1. NaAlSeS in Cc: r²SCAN optical permittivity ε_opt 4.10
2. Sc2WO6 in P321: r²SCAN optical permittivity ε_opt 4.89, min. optical phonon freq. (Γ point) 67 1/cm, maximum phonon frequency ω_max at Γ (with NAC) 850 1/cm, mean polar phonon frequency 207 1/cm
3. rhombohedral KIO3: r²SCAN optical permittivity ε_opt 3.41, min. optical phonon freq. (Γ point) 86 1/cm, maximum phonon frequency ω_max at Γ (with NAC) 807 1/cm, mean polar phonon frequency 98 1/cm
4. K2SrCl4 in I-42d: r²SCAN optical permittivity ε_opt 2.67
5. CsHfF5 in Cm: r²SCAN optical permittivity ε_opt 2.33, min. optical phonon freq. (Γ point) -54 1/cm, maximum phonon frequency ω_max at Γ (with NAC) 622 1/cm
6. LiBeF3 in R-3: r²SCAN optical permittivity ε_opt 1.57
7. Na2Sr2Ti4VSi2O16(PO4) in P1: r²SCAN optical permittivity ε_opt 4.15, min. optical phonon freq. (Γ point) 64 1/cm, maximum phonon frequency ω_max at Γ (with NAC) 1061 1/cm, mean polar phonon frequency 130 1/cm
8. Bi2ThB2O8 in R-3m: r²SCAN optical permittivity ε_opt 5.67
9. Lu2TeS2 in Immm: r²SCAN optical permittivity ε_opt 6.44, lowest optic-mode frequency ω_opt,min 41 1/cm, highest phonon frequency 342 1/cm
10. AlPO4 in P-43n: r²SCAN optical permittivity ε_opt 1.85 [lab value: AlPO4 (P3221): electronic permittivity = 2.35 (along c, optical value quoted from Weber's handbook)]
11. RuAsP in Pmn2_1: r²SCAN optical permittivity ε_opt 18.68
12. AgSb2Se3Br in C2/m: r²SCAN optical permittivity ε_opt 13.62
13. β-B2O3 in Cmc2_1: r²SCAN optical permittivity ε_opt 2.89, lowest optic-mode frequency ω_opt,min 289 1/cm, maximum phonon frequency ω_max at Γ (with NAC) 1537 1/cm, width of the negative-permittivity region between 770 and 1250 cm⁻¹ 120 1/cm
14. CaZrN2 in I41/amd: r²SCAN optical permittivity ε_opt 9.75, lowest optic-mode frequency ω_opt,min -213 1/cm, maximum phonon frequency ω_max at Γ (with NAC) 639 1/cm, maximum refractive index n over all polarization directions 3.24, largest principal value of Z*(Zr) 6.13 e
15. Li5ReN4 in Pmmn: r²SCAN optical permittivity ε_opt 4.10, min. optical phonon freq. (Γ point) 119 1/cm, maximum phonon frequency ω_max at Γ (with NAC) 963 1/cm, lowest polar transverse optical phonon frequency ωTO 222 1/cm, static birefringence Δn(0) 0.43
16. CuGaCl4 in P-42c: r²SCAN optical permittivity ε_opt 3.31
17. BiCdO2Cl in P2_1/m: HSE optical permittivity ε_opt 4.04, min. optical phonon freq. (Γ point) 62 1/cm, maximum phonon frequency ω_max at Γ (with NAC) 583 1/cm
18. Na2CeSe3 in Cmmm: r²SCAN optical permittivity ε_opt 6.72
19. RbLiTiO3 in Cmcm: GGA-PBEsol optical permittivity ε_opt 3.72, min. optical phonon freq. (Γ point) 64 1/cm, maximum phonon frequency ω_max at Γ (with NAC) 859 1/cm, reciprocal effective permittivity for polarons (1/ε∞ − 1/ε0) 0.197
20. NaY3SiS7 in P6_3: r²SCAN optical permittivity ε_opt 6.33
21. Sb3S4Cl in C2/m: r²SCAN optical permittivity ε_opt 16.05
22. Cs4Na3Ac7O14 in P3m1: r²SCAN optical permittivity ε_opt 3.55, min. optical phonon freq. (Γ point) 9 1/cm, maximum phonon frequency ω_max at Γ (with NAC) 485 1/cm, mean polar phonon frequency 132 1/cm, lattice contribution to the static permittivity 13.1
23. Be(N3)Cl in P2/c: r²SCAN optical permittivity ε_opt 2.93
24. LiMgAs in F-43m: HSE optical permittivity ε_opt 6.95, min. optical phonon freq. (Γ point) 249 1/cm, maximum phonon frequency ω_max at Γ (with NAC) 344 1/cm